Computed values

- NdCo9Si4 in I4/mcm: r2SCAN meta-GGA energy above hull (E_hull) 0.0 meV atom⁻¹, DOS at the Fermi level 0.38 per eV per atom, γ_bare 12.3 mJ/(mol K²), crystallographic density Dx 7.63 g/cm³, net magnetic moment excluding 4f moments 10.12 μB per formula unit
- Ta2Nb3Fe in Cmmm: r2SCAN meta-GGA energy above hull (E_hull) 74 meV atom⁻¹, E_coh per atom 6.61 eV per atom, DOS at the Fermi level 0.86 per eV per atom, γ_bare 12.18 mJ/(mol K²), crystallographic density Dx 11.44 g/cm³, SOC-corrected formation energy 0.035 eV per atom
- SrCa4Rh in Immm: r2SCAN meta-GGA energy above hull (E_hull) 39 meV atom⁻¹, E_coh per atom 2.77 eV per atom, DOS at the Fermi level 0.77 per eV per atom, γ_bare 10.86 mJ/(mol K²), crystallographic density Dx 2.55 g/cm³
- Zr5FeRu4 in P4/mmm: r2SCAN meta-GGA energy above hull (E_hull) 22 meV atom⁻¹, E_coh per atom 6.41 eV per atom, DOS at the Fermi level 0.28 per eV per atom, γ_bare 6.7 mJ/(mol K²), crystallographic density Dx 8.89 g/cm³
- Heusler Co2MnSn: r2SCAN meta-GGA energy above hull (E_hull) 0.0 meV atom⁻¹, E_coh per atom 4.12 eV per atom, DOS at the Fermi level 0.38 per eV per atom, γ_bare 3.64 mJ/(mol K²), crystallographic density Dx 9.19 g/cm³, SOC-corrected formation energy -0.131 eV per atom [experimental value: formation enthalpy = -62.5 kJ/mol, or -0.162 eV per atom (at 298 K, by direct synthesis calorimetry)]
- Y2Cu3 in Cmcm: r2SCAN meta-GGA energy above hull (E_hull) 16 meV atom⁻¹, E_coh per atom 4.21 eV per atom, DOS at the Fermi level 0.60 per eV per atom, γ_bare 7.10 mJ/(mol K²), crystallographic density Dx 6.24 g/cm³
- Hf2ZrNi2Pd2As4 in Pm: r2SCAN meta-GGA energy above hull (E_hull) 6 meV atom⁻¹, E_coh per atom 5.16 eV per atom, DOS at the Fermi level 0.11 per eV per atom, γ_bare 2.9 mJ/(mol K²), crystallographic density Dx 9.57 g/cm³, SOC-corrected formation energy -0.853 eV per atom
- LiTi3S6 in P-3m1: r²SCAN+rVV10 energy above hull (E_hull) 18 meV atom⁻¹, E_coh per atom 5.06 eV per atom, DOS at the Fermi level 0.36 per eV per atom, γ_bare 8.6 mJ/(mol K²), crystallographic density Dx 3.20 g/cm³
- V12IrAl3 in Pmmm: r2SCAN meta-GGA energy above hull (E_hull) 66 meV atom⁻¹, E_coh per atom 4.91 eV per atom, DOS at the Fermi level 1.17 per eV per atom, γ_bare 44.2 mJ/(mol K²), crystallographic density Dx 6.76 g/cm³, SOC-corrected formation energy -0.286 eV per atom
- Mn21Ga2C6 in C2: r2SCAN meta-GGA energy above hull (E_hull) 113 meV atom⁻¹, E_coh per atom 4.10 eV per atom, DOS at the Fermi level 0.51 per eV per atom, γ_bare 35.1 mJ/(mol K²), crystallographic density Dx 7.06 g/cm³
- CaPd2As2 in P4/mmm: r2SCAN meta-GGA energy above hull (E_hull) 47 meV atom⁻¹, E_coh per atom 3.97 eV per atom, DOS at the Fermi level 0.30 per eV per atom, γ_bare 3.50 mJ/(mol K²), crystallographic density Dx 6.97 g/cm³ [experimental value: CaPd2As2 (I4/mmm): Sommerfeld coefficient = 6.5 mJ/(mol K²) (from 0.45 to 4.5 K, from the normal-state heat capacity, on a single crystal)]
- Ag2Au2Zn5 in C2/m: r2SCAN meta-GGA energy above hull (E_hull) 68 meV atom⁻¹, E_coh per atom 2.30 eV per atom, DOS at the Fermi level 0.24 per eV per atom, γ_bare 4.95 mJ/(mol K²), crystallographic density Dx 10.89 g/cm³, SOC-corrected formation energy -0.089 eV per atom